{"formula": "L12 NbRh₃", "xc": "PW91", "volume per atom [Å³ per atom]": 14.8, "observed": "volume 14.43 Å³/atom (diffraction)"}
{"formula": "LiMg₂Tl", "sg": "Fm3̄m, cubic", "xc": "r2SCAN", "volume per atom [Å³ per atom]": 20.6, "observed": "volume 19.97 Å³/atom (diffraction)"}
{"formula": "BaSSe", "sg": "P4/mbm, tetragonal", "xc": "r2SCAN", "volume per atom [Å³ per atom]": 29.7}
{"formula": "Ruddlesden-Popper Eu₂O₄Ti", "xc": "r2SCAN", "volume per atom [Å³ per atom]": 13.3}
{"formula": "LiRh₂Sb", "sg": "P6₃/mmc, hexagonal", "xc": "r2SCAN", "volume per atom [Å³ per atom]": 15.8}
{"formula": "CsCl-type AlRh", "xc": "LAK", "volume per atom [Å³ per atom]": 13.5}
{"formula": "Ge₂Pd₂Sc", "sg": "I4/mmm, tetragonal", "xc": "r2SCAN", "volume per atom [Å³ per atom]": 17.2}
{"formula": "SnYb₂", "sg": "P6₃/mmc, hexagonal", "xc": "r2SCAN", "volume per atom [Å³ per atom]": 28.0, "observed": "volume 29.41 Å³/atom (diffraction)"}